Computed values

r²SCAN gives orthorhombic FeWV2 (space group Pmma, #51) a site-projected magnetic moment of W of 0.23 μB and a site-projected magnetic moment of Fe of 2.35 μB. r²SCAN predicts that rhombohedral CaBa2C6O6N6 (space group R-3, #148) has a shear modulus G of 25 GPa and an E of 65 GPa. r²SCAN gives AgNiTe2 (space group R-3m) a Te 5p orbital occupancy per atom of 4.4 and an occupied Te 5p band center relative to the Fermi level of -3.54 eV. HSE gives orthorhombic HfB4O8 (space group Pnma, #62) a computed bandgap of 5.84 eV. HSE predicts that BeCO3 (space group R-3c) has a computed bandgap of 6.58 eV. r²SCAN gives rhombohedral Ta8Ge (space group R-3, #148) a volume per atom of 17.8 Å³ per atom. HSE predicts that BaPrCuS3 (space group Cmcm) (remark: 4f levels left out) has a computed minimum direct energy gap of 2.26 eV. Measurements on BaPrCuS3 (Pnma) find a band gap of 2.1 eV (powder). G0W0+BSE gives NaN3 (space group R-3m) a binding energy Eb of the lowest-energy direct exciton of 4.007 eV, an E_opt (first bright exciton) of 7.405 eV and a BSE refractive index at 589 nm of 1.571. Experimentally, NaN3 (R-3m) has a refractive index of 1.38 (in the basal plane).